OsO2Br2 (I4/mmm)
functional: r2SCAN+rVV10
bulk elastic modulus: 69 GPa

Ag2CdSnS4 (Pmn21)
functional: r2SCAN+rVV10
bulk elastic modulus: 59 GPa

Y6GaSi2 (Immm)
functional: r²SCAN
bulk elastic modulus: 63 GPa

CdSnSSe (P-6m2)
functional: rev-vdW-DF2
bulk elastic modulus: 58 GPa

Ca2GaRhO5 (Cmc21)
functional: r²SCAN
bulk elastic modulus: 116 GPa

Fr2ScAgCl6 (Fm-3m)
functional: PET-MAD-S 1.6 (machine-learned potential)
bulk elastic modulus: 28 GPa

Au2Ti7N6 (P-3m1)
functional: r²SCAN
bulk elastic modulus: 233 GPa

sylvanite (AgAuTe4)
functional: revPBE+D3
bulk elastic modulus: 32 GPa
expt.: bulk modulus 41.1 GPa (low-pressure monoclinic P2/c, single crystal, 300 K, high-pressure XRD)